Within HSE06, B on C's site in 21R-SiC [R3m] (site 3a at 0 0 0.04) is found to have an E(0/+) - E_VBM of 0.10 eV, an E_CBM - E(0/+) of 2.63 eV, an E(-/0) - E_VBM of 0.91 eV and an E_CBM - E(-/0) of 1.82 eV. In the lab, SiC (6H, P63mc) shows a defect level above the valence band of 0.35 eV (for B, acceptor) and a defect level above the valence band of 0.698 eV (for B, acceptor). Within r²SCAN+rVV10 with HSE06 band edges, F-43m InAs(110) on Cmce LaOS(201) is found to have a VBO (InAs − LaOS) of 0.51 eV and a CBO (InAs − LaOS) of -1.71 eV. Within r2SCAN, AuAgO3 [Cc] is found to have a harmonic mean of the directional hole effective masses of 2.843 m₀ and a mixing energy relative to Ag2O3 and Au2O3 in the Fdd2 structure of -16.54 meV atom⁻¹. Within r²SCAN with HSE06 band edges, Ti incorporated on the In sublattice in GaInZnO4 [R3m] (remark: further charges may be stable) is found to have a full width at half maximum of the emission band at 300 K for hole capture at charge 0 of 0.56 eV. RbMgAcBr6 [P-31c] was studied in r²SCAN+rVV10, where its heat of formation equals -2.0 eV/atom. Ga2Mo2C [P6_3/mmc] was studied in r2SCAN, where its R(450 nm) equals 52 %, its R(550 nm) equals 53 %, its R(633 nm) equals 54 % and its R(650 nm) equals 54 %. Ca2Ge3O8 [C2/m] was studied in r2SCAN, where its me* equals 0.38 m₀. Ga2S3 [I41md] (+1% uniaxial strain along [001]) was studied in optB88-vdW, where its calculated VBM–CBM gap equals 2.4 eV. In experiments on unstrained Ga2S3 (monoclinic, Cc), the band gap is 3.05 eV (single crystal, 300 K, thermoreflectance). In3Zn3Hf2 [Pmmm] was studied in r2SCAN, where its shear modulus equals 61.6 GPa, its Young's modulus of elasticity equals 154 GPa, its Poisson ratio equals 0.25, its crystal density equals 9.96 g cm⁻³, its bulk modulus under hydrostatic loading equals 102 GPa and its universal anisotropy equals 0.02. Within LMBJ, Ca2PN3 [Cmc2_1] is found to have a me* of 0.97 m₀. Within r²SCAN+U+rVV10, TiMnCl6 [P-31m] is found to have a me* of 12.00 m₀. Within optB88-vdW, alpha-CdSO4 [Pmn2_1] is found to have a calculated VBM–CBM gap of 3.2 eV. Within r2SCAN, AuPd5 [C2/m] is found to have a 4d orbital population per Pd atom (occupied states) of 9.3, a centre of gravity of the occupied Pd 4d states with respect to the Fermi energy of -2.38 eV, a 5d orbital population per Au atom (occupied states) of 9.7 and a centre of gravity of the occupied Au 5d states with respect to the Fermi energy of -4.07 eV. Within r²SCAN+rVV10 with HSE06 band edges, ThNi2(0001) (P6/mmm)/Mg3Sb2(10-11) (P-3m1) (remark: this method failed a lab check: a barrier's change between two metals on one substrate) is found to have an Ec − EF at the interface of 0.00 eV and an EF − Ev at the interface of 0.52 eV. YLaB8 [P4_2/mnm] (plane: (0 0 1), along: 1 0 0) was studied in r2SCAN, where its (001)[100] ideal shear strength equals 18.8 GPa and its critical shear strain γc at peak stress equals 30 %. ZrMgN2 [R-3m] was studied in sX-LDA, where its calculated VBM–CBM gap equals 1.8 eV. Pb3Sn3S2Se4 [P-3m1] (+2.25% uniaxial strain along [1-100], other dimensions held) was studied in SG4, where its lowest optical phonon frequency at Γ (imaginary shown as negative) equals 29.01 1/cm. Ba2PtCmO6 [Fm-3m] was studied in r2SCAN, where its platinum site moment equals -0.15 μB, its Cm magnetic moment equals 5.92 μB and its oxygen site moment equals -0.05 μB. Within PBEsol, at the ground state's structure, Ba2LuH3O2 [Cccm] is found to have a predicted Ce³⁺ 5d level position below the host CBM of 0.73 eV. Within r2SCAN, HgCuRb2F6 [I4/mmm] is found to have an abs(m_spin) on Cu (SOC) of 0.75 μB and a total ms (with SOC) of 1.00 μB per formula unit. Within r2SCAN, TiO2 [P3_121] is found to have an elastic constant C11 of 25.5 GPa, an elastic constant C12 of 2.2 GPa, an elastic constant C13 of -4.3 GPa, an elastic constant C33 of 28.0 GPa, an elastic constant C44 of 13.0 GPa and an elastic constant C14 of -8.2 GPa. PtSnZrSe6 [P3m1] (+3% equibiaxial strain in (0001)) was studied in HSE06+D3, where its atomic volume equals 25 Å3/atom. Within r²SCAN+U, HfMoO4 [C2/m] is found to have an elastic constant C11 of 442 GPa, an elastic constant C12 of 25.4 GPa, an elastic constant C13 of 162 GPa, an elastic constant C22 of 467 GPa, an elastic constant C23 of 169 GPa and an elastic constant C33 of 488 GPa. Ga3InO6 [P-1] was studied in HSE06, where its calculated smallest direct gap equals 3.78 eV, its calculated energy gap including spin-orbit interaction equals 3.76 eV, its crystal density equals 6.12 g cm⁻³ and its decomposition energy (negative if stable) equals 12 meV atom⁻¹. Experiment gives (In0.25Ga0.75)2O3 (alloy) a band gap of 4.55 eV (PLD film). Experiment gives In0.5Ga1.5O3 (alloy, monoclinic beta-Ga2O3 type (dominant), C2/m) a band gap of 4.55 eV (film).